formula	space group	system	method	result	experiment
hexagonal cadmium(II) telluride	-	-	r2SCAN	clamped-ion dielectric permittivity ε(∞) 7.31; frequency of the lowest-lying optic mode at the zone centre 28 cm^-1; wavenumber of the highest vibrational mode at the Brillouin zone center with TO–LO splitting 163 cm^-1; average frequency ω_avg of the polar lattice vibrations 136 cm^-1	CdTe (F-43m): electronic permittivity 7.1
ordered Na₀.₆Li₀.₄F	#166	+4.5% uniaxial strain along [0001]	PBE	directionally averaged hole effective mass (harmonic mean) 2.721 m₀	-
rhombohedral BiAlO3	R3c	-	r²SCAN+D4	m*_DOS,e 0.82 m₀; smallest vertical gap to the next band up among states near the conduction band edge 1.89 eV; minimum directional electron effective mass 0.38 m₀; m*_e along the heaviest axis 0.40 m₀; splitting between the lowest and next conduction bands at the conduction band minimum 2.00 eV; m*_DOS,h 7.74 m₀	-
RhNaS₂	#164	-	r²SCAN+rVV10	total magnetic moment per atom 0.00 μB per atom	-
GaSiS	#166	-	a fit to the RPA's screening (on r²SCAN's bands)	screening parameter 1.23 Å⁻¹	-
Sn₂AuCu	#164	-	r2SCAN	mass density 10.00 g/cm³; energy above the lowest-energy combination of other phases -14 meV atom⁻¹; E_coh per atom 3.54 eV atom⁻¹; electronic DOS g(E_F) 0.32 per eV per atom	-
NbSiO₇P	#4	-	r2SCAN	formation energy per atom -2.73 eV atom⁻¹	-
Co₂Fe	#164	(0001) surface, 12.3 Å film	PW91	calculated E_g 0.00 eV	-
Rb3VO8	I-42m	-	PET-OMAD-S (machine-learned potential)	volume per atom 15.7 A^3/atom	-
AmCaLi₂H₆	#225	-	HSE06	magnetic energy difference ΔE = E_other − E_FM (lowest-energy other order) 23 meV per magnetic atom	-
Cd₄S₃O	#221	-	LDA	shear modulus (VRH average) 40.75 GPa; Hill-averaged Young's modulus 108.0 GPa; highest Γ-point phonon frequency of the simulation cell 308.1 cm^-1; Poisson's ratio ν_H in the Hill approximation 0.325; polycrystalline longitudinal sound velocity 4.859 km/s; speed of sound (shear waves, polycrystal) 2.474 km/s	-
Na2Sb3F11	C2/m	-	r²SCAN+rVV10	total magnetic moment per atom 0.00 μB per atom	-